Simulation summary

EuPO₄ in P2₁/c by BLYP → unit cell dimension a 6.526 Å, unit-cell parameter b 7.074 Å, lattice parameter c 8.230 Å, unit-cell angle β 125.92 degrees [measured: b = 6.862 Å (diffraction, on the paper's own axes)]
Sb3Te4 in R-3m, at 4.5 GPa by r2SCAN+D3(BJ) → unit cell dimension a 4.343 Å, lattice parameter c 37.57 Å, density ρ 7.107 g/cc, mean nearest-neighbor separation 3.003 Å, min. Te–1NN distance 2.975 Å, longest center-to-vertex distance in the Te coordination polyhedron 3.112 Å
Co₂YbO₄ in P2/m by r2SCAN (remark: doubtful: the cells may differ in a second way, such as a distortion that only some of them made, so their differences needn't come from the stated change) → unit cell dimension a 5.952 Å, unit-cell parameter b 3.325 Å
ZrTiCN in R3m, O substituting for N, 1 in 7 by r2SCAN → unit cell dimension a 3.170 Å, lattice parameter c 15.52 Å, mean dopant-site bond length (CN = 6) 2.309 Å, lattice volume change on a per-atom basis 0.181 %
6R-TaS₂ by r2SCAN+D3(BJ) → unit cell dimension a 3.342 Å, lattice parameter c 35.72 Å, density ρ 7.070 g/cc, mean nearest-neighbor separation 2.464 Å, min. Ta–1NN distance 2.459 Å, longest center-to-vertex distance in the Ta coordination polyhedron 2.472 Å [measured: a = 3.335, c = 35.85 Å (6R); TaS2 (hexagonal): density 6.86 g/cm³ (298 K)]
W₂Ti in Fd3̄m, Hf substituting for Ti, 1 in 8 by r2SCAN → unit cell dimension a 7.467 Å, mean dopant-site bond length (CN = 16) 3.141 Å, lattice volume change on a per-atom basis 0.735 %
NaCrSe2 in P-3m1, at 1.5 GPa by PBEsol → unit cell dimension a 3.679 Å, lattice parameter c 6.735 Å, density ρ 4.900 g/cc, mean nearest-neighbor separation 2.619 Å, min. Na–1NN distance 2.931 Å, longest center-to-vertex distance in the Na coordination polyhedron 2.931 Å
PtAu2 in P-3m1 by r2SCAN → unit cell dimension a 2.860 Å, lattice parameter c 7.058 Å, density ρ 19.56 g/cc, mean nearest-neighbor separation 2.858 Å
InPdLa in P31m by r2SCAN → unit cell dimension a 7.701 Å, lattice parameter c 4.237 Å
FeB-type LaSi by HSE06 → unit cell dimension a 8.460 Å, unit-cell parameter b 4.001 Å, lattice parameter c 6.058 Å [measured: a = 8.392, b = 3.999, c = 6.062 Å (X-ray diffraction, on the paper's own axes)]
Mg3NbCo8 in P3m1 by r2SCAN → unit cell dimension a 4.805 Å, lattice parameter c 7.830 Å
L12 CrPt3 in Pm-3m by OFR2 → unit cell dimension a 3.873 Å [measured: a = 3.873 Å (diffraction)]
AlFeSi₂ in Cmcm, +4.5% uniaxial strain along [001] by r2SCAN → unit cell dimension a 3.417 Å, unit-cell parameter b 8.307 Å, lattice parameter c 7.389 Å, density ρ 4.402 g/cc, mean nearest-neighbor separation 2.365 Å, min. Al–1NN distance 2.355 Å
CrNbN in P4/nmm, -2% uniaxial strain along [001] by r2SCAN → unit cell dimension a 3.019 Å, lattice parameter c 7.211 Å, density ρ 8.028 g/cc, mean nearest-neighbor separation 2.053 Å, min. Cr–1NN distance 2.002 Å, longest center-to-vertex distance in the Cr coordination polyhedron 2.002 Å [measured: unstrained CrNbN (P4/nmm): a = 3.029, c = 7.36 Å (powder X-ray diffraction)]
SnGe₂SSe₅ in Cm, +2.4% biaxial strain in the (001) plane by HSE06+D3 → unit cell dimension a 6.445 Å, unit-cell parameter b 11.13 Å, lattice parameter c 6.174 Å, density ρ 5.180 g/cc, mean nearest-neighbor separation 2.530 Å, min. Se–1NN distance 2.551 Å
Cr₃Mo₂C₂ in C2/m, +1.2% uniaxial strain along [100] by r2SCAN → unit cell dimension a 8.561 Å, unit-cell parameter b 2.855 Å, lattice parameter c 6.602 Å, density ρ 8.422 g/cc, mean nearest-neighbor separation 2.095 Å, min. Cr–1NN distance 2.016 Å
La2Pt2CuAuZn4 in P-4m2, +2.25% uniaxial strain along [110] by r2SCAN → unit cell dimension a 4.186 Å, lattice parameter c 11.11 Å, density ρ 10.16 g/cc, mean nearest-neighbor separation 2.676 Å, min. Cu–1NN distance 2.543 Å, longest center-to-vertex distance in the Cu coordination polyhedron 2.543 Å
NbTa₃N₅ in Cm by r2SCAN → unit cell dimension a 9.715 Å, unit-cell parameter b 4.275 Å, lattice parameter c 6.856 Å, density ρ 11.59 g/cc, mean nearest-neighbor separation 2.107 Å, conventional unit-cell parameter β 134.7 degrees
Ra2AsI in R-3m by r2SCAN → unit cell dimension a 4.982 Å, lattice parameter c 25.79 Å
VNbF₆ in I4/mmm by PBEsol → unit cell dimension a 5.647 Å, lattice parameter c 7.928 Å, density ρ 3.387 g/cc, mean nearest-neighbor separation 1.988 Å, min. Nb–1NN distance 1.977 Å, longest center-to-vertex distance in the Nb coordination polyhedron 1.996 Å
LaFI₂ in R3m by HSE06+D3 → unit cell dimension a 4.284 Å, lattice parameter c 24.14 Å, density ρ 5.346 g/cc, mean nearest-neighbor separation 2.896 Å
Tl₃AsSe₃ in R3m by vdW-DF-cx → unit cell dimension a 9.828 Å, lattice parameter c 7.053 Å [measured: a = 9.87, c = 7.094 Å (single crystal, single-crystal X-ray diffraction)]
Mn₃CrS₆ in R3̄, Zn substituting for Mn (site 2 of 2), 1 in 9 by r2SCAN → unit cell dimension a 6.064 Å, lattice parameter c 16.55 Å, mean dopant-site bond length (CN = 6) 2.519 Å, lattice volume change on a per-atom basis -0.303 %
Ni₃PtFe₄ in P4/mmm, Mn substituting for Ni (site 1 of 3), 1 in 12 by r2SCAN → unit cell dimension a 3.640 Å, lattice parameter c 7.260 Å, mean dopant-site bond length (CN = 12) 2.590 Å, lattice volume change on a per-atom basis 1.192 %